Calculated properties

VSiC2 (R3m) by PET-OMat-S (machine-learned potential) -> formation energy 0.07 eV per atom
hexagonal LiSrSb (P$\bar{6}$2m) by LDA -> net magnetic moment 0.00 μB per atom
orthorhombic KSn$_{2}$I$_{5}$ (Ima2) by r²SCAN+rVV10 -> net magnetic moment 0.00 μB per atom
triclinic TaTe$_{2}$I$_{2}$ (P$\bar{1}$) by r²SCAN+rVV10 -> volume 33.3 Å³ per atom
tetragonal rubidium azide (P4/mmm) by LDA -> volume 17.7 Å³ per atom
perovskite thallium manganese fluoride by r²SCAN -> net magnetic moment 0.00 μB per atom
RuAgRh2 (P3m1) by SevenNet-0 (machine-learned potential) -> lowest optical phonon at the zone centre (negative if imaginary) 50.68 cm⁻¹
face-centered cubic zirconium by EAM (force field) -> volume 23.3 Å³ per atom [observed: Zr (Im-3m): volume = 23.72 Å³/atom (diffraction)]